Calculated properties

Q: What does PET-OMAD-S (machine-learned potential) give for body-centered cubic niobium (Nb)?
A: The mean linear thermal expansion coefficient at 300 K is 8.311 10⁻⁶/K, the mean Grüneisen parameter at 300 K is 1.617, the heat capacity at constant pressure at 300 K is 24.31 J/(mol K) and the entropy at 298.15 K is 37.40 J/(mol K).
In the lab, it shows a linear thermal expansion coefficient of 7.1 10⁻⁶/K (295 K), a Grüneisen parameter of 1.6 (bcc, 293 K), a heat capacity of 5.95 cal/(mol K) (A2, 298 K) and a standard entropy of 36.5 J/(mol K) (bcc, 298 K, marked uncertain).